Simulation summary

Within CAM-B3LYP+SOC, CuAu-ordered InCuS<sub>2</sub> (P-4m2) is found to have a volume of 21.8 Å³/atom. In the lab, InCuS2 (I-42d) shows a volume of 21.20 Å³/atom (diffraction).
MnAlSi (I4mm) was studied in r²SCAN with spin–orbit coupling (remark: The undoped crystal's own electrons and holes change the coefficient by 10 μV/K or more up to 10¹⁸ per cm³ at 600 K and up to 10¹⁹ at 900 K, and the second set's often at heavier doping and lower temperature too. Those values, of which some even have their sign reversed, hang on the gap, and on giving electrons and holes the same relaxation time. HSE06 gives these bands a gap of 2.00 eV), where its undoped Seebeck coefficient with scattering by density of states (600 K) equals 272 μV/K and its undoped Seebeck coefficient with scattering by density of states (900 K) equals 140 μV/K.
a VTc(100)/TiO<sub>2</sub>(100) [P4<sub>2</sub>/mnm] junction was studied in r²SCAN+rVV10 (remark: this method failed a lab check: work of separation), where its work of separation equals 2.74 J/m².
AgMn2GeTe4 (I-42m) was studied in r²SCAN+rVV10 (remark: without LO-TO splitting), where its highest zone-center phonon frequency equals 194 cm-1.
ErAu(100) (Pm-3m) (terminated by half a layer of Au, with Er beneath) was studied in r2SCAN, where its surface energy equals 1.30 J/m2.
Within rVV10, NbCu<sub>3</sub> (Pm-3m) is found to have a lowest optical phonon at the zone centre (negative if imaginary) of 90.24 cm⁻¹.
Sr<sub>2</sub>CuS<sub>3</sub> (Immm) was studied in r2SCAN, where its states at the Fermi level equals 0.11 per eV per atom.
Within r²SCAN+D3(BJ), TiTa<sub>2</sub>WS<sub>8</sub> (P2/m) is found to have a mean distance from the W site to its 6 nearest neighbours of 2.432 Å.
Pd6IrPt (P4/mmm) was studied in PBEsol+DMFT, where its computed band gap equals 0.00 eV.
Within r2SCAN, ZrBi<sub>2</sub> (I4/mcm) is found to have a net magnetic moment of 0.00 μB/atom.
Within r²SCAN+rVV10 with dielectric-dependent hybrid r²SCAN band edges, F-43m CdS(111)B on F-43m AlAs(111)A, fit 3 (remark: not checked against measurements) is found to have a valence offset (film less substrate) of -1.00 eV and a conduction offset (film less substrate) of -0.63 eV.
Within PBEsol, Rb<sub>3</sub>TaTe<sub>4</sub> (I-43m) (+3.6% biaxial strain in the (001) plane) is found to have a mean electron effective mass of 0.79 m_e.
Ta<sub>3</sub>V<sub>3</sub>Si<sub>2</sub> (R32) was studied in r2SCAN, where its formation energy equals -0.37 eV/atom.
Within r2SCAN, SrLa<sub>4</sub>Pt<sub>4</sub> (I4/m) is found to have an absorption of a small sphere in water (400 to 700 nm) of 26 μm²/μm³ and an absorption of a small sphere in water (700 to 1350 nm) of 5.3 μm²/μm³.
Within OFR2, Pt<sub>5</sub>PdAg<sub>2</sub> (Fmmm) is found to have a computed band gap of 0.00 eV.
Within r²SCAN with HSE06 band edges, Sn-site Sb in Mg<sub>2</sub>SnGeP<sub>4</sub> (I-4) (in the growth that favours it most) is found to have a formation energy with Fermi level in mid gap of 1.08 eV.
Within r²SCAN+rVV10, an Al(100)/NbIr(101) junction, coincidence cell 3 is found to have a work of separation of 3.88 J/m², a shortest distance across of 2.46 Å and a contact potential of 0.0472 eV.
Ta<sub>2</sub>Ni<sub>5</sub>(110) (Ibam) (11.0 Å film) was studied in PBEsol, where its surface energy equals 2.54 J/m2.
MgTa2Ru3 (P4/mmm) was studied in r2SCAN, where its elastic constant (C11) equals 394 GPa, its elastic constant (C12) equals 138 GPa, its elastic constant (C13) equals 93.0 GPa, its elastic constant (C33) equals 311 GPa, its elastic constant (C44) equals 96.7 GPa and its elastic constant (C66) equals 119 GPa.
TlCr<sub>2</sub>HfO<sub>8</sub> (P2/c) was studied in r²SCAN+U, where its mean Bader charge (Tl) equals 0.90 e, its mean Bader charge (Cr) equals 2.18 e, its mean Bader charge (Hf) equals 2.76 e and its mean Bader charge (O) equals -1.00 e.
SrPdZn (Pnma) was studied in r2SCAN, where its nearest neighbours (Pd–Zn) equals 2.66 Å and its nearest neighbours (Sr–Pd) equals 3.13 Å.
ScHf<sub>3</sub>N<sub>4</sub>(100) (Pm-3m) (ScHfN<sub>2</sub>-terminated, with Hf<sub>2</sub>N<sub>2</sub> beneath) was studied in r2SCAN, where its work function equals 1.84 eV.
Sc<sub>3</sub>Cu<sub>2</sub>Zn<sub>7</sub> (R-3m) was studied in r2SCAN, where its colour CIELAB (L*) equals 74, its colour CIELAB (a*) equals 11, its colour CIELAB (b*) equals 8 and its colour CIELAB (C*) equals 14.
CsSnSeS<sub>2</sub> (P-1) was studied in r²SCAN+rVV10, where its energy above hull equals 0.0 meV/atom, its cohesive energy equals 3.48 eV/atom, its density equals 4.22 g/cm³ and its formation energy with spin-orbit coupling equals -0.861 eV/atom.
Within BLYP, wurtzite gallium phosphide is found to have a lowest optical phonon at the zone centre (negative if imaginary) of 81.12 cm⁻¹.
SrZrN<sub>2</sub> (R-3m) was studied in SCAN+rVV10 (remark: doubtful: it includes the strain energy of another functional's geometry), where its formation energy equals -1.66 eV/atom.
Within r2SCAN, the 4H-SiC(000-1)/NbRh interface is found to have an interface energy of 1.03 J/m².
Within HSE06, mullite-type Bi<sub>2</sub>Fe<sub>2</sub>Al<sub>2</sub>O<sub>9</sub> is found to have a computed least direct gap of 3.78 eV and a computed band gap with spin-orbit coupling of 3.66 eV.
damaraite (Pb<sub>3</sub>O<sub>2</sub>(OH)Cl) was studied in r²SCAN+rVV10, where its elastic constant (C44) equals 15.0 GPa, its elastic constant (C55) equals 13.1 GPa and its elastic constant (C66) equals 6.2 GPa.
SrZn2AlSi (Imm2) was studied in HSEsol, where its lowest optical phonon at the zone centre (negative if imaginary) equals 109.0 cm⁻¹.
YNi<sub>2</sub>B (P6<sub>2</sub>22) was studied in r2SCAN, where its permittivity at 633 nm (ε1) equals 0.68 and its permittivity at 633 nm (ε2) equals 22.
Within HSE06, Cr<sub>3</sub>B<sub>7</sub>O<sub>13</sub>I (F-43c) is found to have a computed least direct gap of 3.88 eV and a computed band gap with spin-orbit coupling of 3.82 eV.